DFT results

1. cubic CsHgCl3: r2SCAN+rVV10 V/N 29.5 Å^3/atom; vs expt.: volume = 32.20 Å³/atom (diffraction)
2. TmMg5Tl3 in Amm2: r2SCAN meta-GGA V/N 23.7 Å^3/atom
3. wurtzite zinc sulphide in P6_3mc, +2% biaxial strain in the (0001) plane: DFT-LDA V/N 19.2 Å^3/atom; vs expt.: unstrained ZnS (P63mc): volume = 19.81 Å³/atom (diffraction)
4. rock salt sodium chloride: SCAN V/N 21.5 Å^3/atom; vs expt.: volume = 21.99 Å³/atom (293 K, diffraction)
5. Pb3Bi in Pm-3m: r2SCAN+rVV10 V/N 30.8 Å^3/atom
6. zinc telluride in F-43m: PET-OMat-S (machine-learned potential) V/N 29.5 Å^3/atom; vs expt.: volume = 28.08 Å³/atom (diffraction)
7. InGaSTe in P-6m2: PET-OMat-S+D3(BJ) (machine-learned potential) V/N 28.0 Å^3/atom
8. Li2Pt3Cd7 in P-3m1: r2SCAN meta-GGA V/N 17.6 Å^3/atom
9. φ-AgIn2: GGA-PBEsol V/N 21.8 Å^3/atom; vs expt.: volume = 22.17 Å³/atom (diffraction)
10. SnGe in P6_3mc: optB88-vdW V/N 29.7 Å^3/atom
11. cubic cesium cadmium bromide: GGA-PBEsol V/N 33.1 Å^3/atom; vs expt.: volume = 30.28 Å³/atom (diffraction)
12. AgCuRu in P3m1: GGA-PBEsol V/N 13.8 Å^3/atom
13. CoNiGe2 in P4/mmm: DFT-LDA V/N 11.9 Å^3/atom
14. hafnia in P3_221: GGA-PBEsol (remark: doubtful) V/N 24.3 Å^3/atom; vs expt.: HfO2 (P21/c): volume = 11.53 Å³/atom (diffraction)
15. TaReTe4 in Pmma: r2SCAN+rVV10 V/N 26.2 Å^3/atom
16. rock salt lead telluride, +1.5% biaxial strain in the (001) plane: PET-OMat-S (machine-learned potential) V/N 36.4 Å^3/atom; vs expt.: unstrained PbTe (Fm-3m): volume = 33.61 Å³/atom (298 K, diffraction)